DFT results

Task: estimate the DFT-r2SCAN result for TaGaAl (Cmcm).
Answer: V/N 16 Å³ per atom

Task: estimate the DFT-r2SCAN result for Pb3Zr8C7 (R-3m).
Answer: V/N 17 Å³ per atom

Task: estimate the PET-OMat-S (machine-learned potential) result for ordered Hf0.2Zr0.8Zn (P4/mmm) (+0.8% uniaxial deformation along [100]).
Answer: V/N 19 Å³ per atom

Q: What does DFT-PBEsol give for ZrSc2Ca3O9 (P-3m1)?
A: The V/N is 14 Å³ per atom.

Q: What does r²SCAN+rVV10 give for BiRbCs (R3m)?
A: The V/N is 50 Å³ per atom.

Q: What does DFT-r2SCAN give for Zn11Yb (I4_1/amd)?
A: The V/N is 15 Å³ per atom.

Q: What does DFT-r2SCAN give for Zr6CuO (P-1)?
A: The V/N is 19 Å³ per atom.

Task: estimate the DFT-r2SCAN result for MoSi2 (Fddd).
Answer: V/N 13 Å³ per atom
As measured, MoSi2 (I4/mmm) has a volume of 13.42 Å³/atom (diffraction).

Task: estimate the vdW-DF2 result for B19 WIr (Pmma) (-0.75% biaxial strain in the (010) plane).
Answer: V/N 16 Å³ per atom
As measured, unstrained WIr (Pmma) has a volume of 14.78 Å³/atom (diffraction).

Q: What does r²SCAN+rVV10 give for Ag2NaCs3Si3Te9 (P2_13)?
A: The V/N is 39 Å³ per atom.

Task: estimate the DFT-r2SCAN result for HfNiAl4 (Cmcm).
Answer: V/N 16 Å³ per atom

Q: What does r²SCAN+rVV10 give for SiH4Te (Amm2)?
A: The V/N is 18 Å³ per atom.

Task: estimate the r²SCAN+rVV10 result for BaMg2Sb2 (P-3m1).
Answer: V/N 32 Å³ per atom
In experiments on it, the volume is 31.92 Å³/atom (diffraction).

Task: estimate the MS1 result for ZrAu3NaTe4 (P-43m).
Answer: V/N 30 Å³ per atom

Q: What does r²SCAN+rVV10 give for C2HK5N4 (P4/ncc)?
A: The V/N is 18 Å³ per atom.
In the lab, it shows a volume of 19.01 Å³/atom (293 K, diffraction).

Task: estimate the SevenNet-0 (machine-learned potential) result for Ni3Mn (Pmmn).
Answer: V/N 11 Å³ per atom
Experiment gives Ni3Mn (Pm-3m) a volume of 11.60 Å³/atom (diffraction).

Task: estimate the r²SCAN+rVV10 result for Rb2NaAmCl6 (C2/m).
Answer: V/N 30 Å³ per atom

Task: estimate the GFN1-xTB (tight binding) result for Al2Ga2NP3 (P3m1).
Answer: V/N 20 Å³ per atom

Q: What does DFT-PBEsol give for SnAuNiPd (I-4m2)?
A: The V/N is 15 Å³ per atom.

Task: estimate the DFT-PBEsol result for Pd2YLa (P4/mmm).
Answer: V/N 22 Å³ per atom

Task: estimate the DFT-r2SCAN result for Mg14VSn (Amm2).
Answer: V/N 22 Å³ per atom

Q: What does DFT-PBEsol give for Al3GaBAs5 (R3m)?
A: The V/N is 21 Å³ per atom.

Task: estimate the DFT-r2SCAN result for Mn2IrSn (F-43m) (remark: not the ground state).
Answer: V/N 16 Å³ per atom

Q: What does r²SCAN+rVV10 give for MgK2Br4 (Cmmm)?
A: The V/N is 36 Å³ per atom.